Calculated properties

platinum(111) [Fm-3m]/InGaAs2(100) [P-4m2] [zincblende (110)] interface, coincidence cell 4 by r2SCAN+rVV10 (remark: this method failed a lab check: work of separation) → work of separation 2.32 J/m²
AuO2Pd in C2/m, No. 12 by DFT (r2SCAN) → colour CIELAB (L*) 66, colour CIELAB (a*) 1, colour CIELAB (b*) 10, colour CIELAB (C*) 10
B1 magnesium telluride by DFT-PBEsol → onset of strong absorption (10 per μm) 2.485 eV, reflectance at 589 nm 32.85 %, refractive index at 589 nm 3.685, extinction coefficient at 589 nm 0.003, refractive index at 193 nm 1.172
Mg2CoCl6 in P-31m by r2SCAN+U+rVV10 → nearest neighbours (Co–Cl) 2.46 Å, nearest neighbours (Mg–Cl) 2.49 Å
Br5Cs2OTa in I4mm, No. 107 by SG4 → volume 34.6 Å³ per atom
LiRbTe in P4/nmm, No. 129 by PET-OMat-S (machine-learned potential) → volume 33.0 Å³ per atom
strontium pyroantimonate weberite, at 600 K by DFT (r2SCAN) → cubic forces at classical thermal displacements percent of harmonic 20, four phonon percent of heat carrying phonons scattering 22, tunnelling percent of conductivity 32
K2(HCO3)F·H2O in P2_1/m, No. 11 by DFT (r2SCAN) → volume 12.7 Å³ per atom; vs experiment: volume = 12.69 Å³/atom (173 K, diffraction)
antiperovskite BiMg3N by DFT-PBEsol (remark: without LO-TO splitting) → highest zone-center phonon 415 cm⁻¹
Ga2TeS2 in Cc, Te on S's site, site 4a at 0.03 0.41 0.11 by r2SCAN+rVV10 with HSE06 band edges → transition level above valence band (+1/0) 0.02 eV, transition level below conduction band (+1/0) 2.51 eV, transition level above valence band (0/-2) 2.49 eV, transition level below conduction band (0/-2) 0.03 eV
amorphous Ag24Sb13Si10Se53 by r2SCAN+rVV10 (remark: a learned potential made the glass) → harmonic heat capacity (100 K) 0.210 J/(g K), harmonic heat capacity (150 K) 0.242 J/(g K), harmonic heat capacity (200 K) 0.259 J/(g K), harmonic heat capacity (250 K) 0.268 J/(g K), harmonic heat capacity (300 K) 0.274 J/(g K), harmonic heat capacity (400 K) 0.280 J/(g K)
Cu8Y3Zn3 in Immm, No. 71 by DFT (r2SCAN) → states at the Fermi level per eV per atom of its element (Y 4d) 0.95, states at the Fermi level per eV per atom of its element (Cu 3d) 0.084, states at the Fermi level per eV per atom of its element (Zn 3d) 0.009
Cu2Se4TiZn in I-42m, No. 121 by DFT-PBEsol → formation energy -0.55 eV per atom
CCuRuY2 in P4/mmm, No. 123 by DFT (r2SCAN) → colour CIELAB (L*) 74, colour CIELAB (a*) -1, colour CIELAB (b*) 1, colour CIELAB (C*) 2
LaPdNiZn in R3m by DFT-PBEsol → density of states within about 0.2 eV of the Fermi level 0.489 states/eV per atom, mean Fermi velocity 4.398 10⁵ m/s, shear modulus (Hill average) 32.34 GPa, Young's modulus (Hill average) 86.41 GPa, elastic constant C11 143.7 GPa, elastic constant C12 65.14 GPa
CaEuRb2Sb2 in P-4m2, No. 115 by r2SCAN+U → mean field temperature 28 K, Curie Weiss temperature -30 K
Ag3As0.75P0.25O4 in P-43n, No. 218, disordered solid solution by DFT (r2SCAN) (remark: The cell didn't keep the structure that is given, since the atoms of one kind of site moved 0.27 Å together, so its values are those of a distorted form) → mixing energy -1.2 meV/atom, interaction parameter -0.051 eV per shared site, density 6.57 g/cm³, volume above Vegard's law 0.1 %
Sc6C3Se2 in C2/m by DFT (r2SCAN) → volume 17.3 Å³ per atom
Ca2Ni3P4 in P-4m2, No. 115 by DFT (r2SCAN) → volume 15.3 Å³ per atom
AgAlSe4Zn2 in I-42m, No. 121, Al vacancy (V(Al)) by hybrid DFT (HSE06) (remark: further charges may be stable) → transition level above valence band (+1/0) 0.84 eV, transition level below conduction band (+1/0) 1.37 eV, transition level above valence band (0/-1) 1.09 eV, transition level below conduction band (0/-1) 1.12 eV, transition level above valence band (-1/-2) 1.30 eV
rock-salt indium monophosphide, +0.5% biaxial strain in the (110) plane by CHGNet 0.3.0 (machine-learned potential) → energy relative to the unstrained cell 0.342 meV/atom, mean in-plane stress, positive in tension 0.534 GPa
elpasolite Cl6Cs2NaU by r2SCAN+U → sizes of spin moments (with spin-orbit coupling, U) 2.60 μB, net spin moment (with spin-orbit coupling) 2.90 μB per formula unit
GaLa6Sb2 in P-62m, No. 189 by r2SCAN+rVV10 → elastic constant (C11) 83.6 GPa, elastic constant (C12) 38.8 GPa, elastic constant (C13) 32.5 GPa, elastic constant (C33) 70.8 GPa, elastic constant (C44) 30.5 GPa
inverse Heusler Fe2GaNi by r2SCAN+rVV10 → density of states within about 0.2 eV of the Fermi level 0.463 states/eV per atom, mean Fermi velocity 4.586 10⁵ m/s, spin polarisation near the Fermi level -20.60 %, largest spin moment on one atom 2.867 μB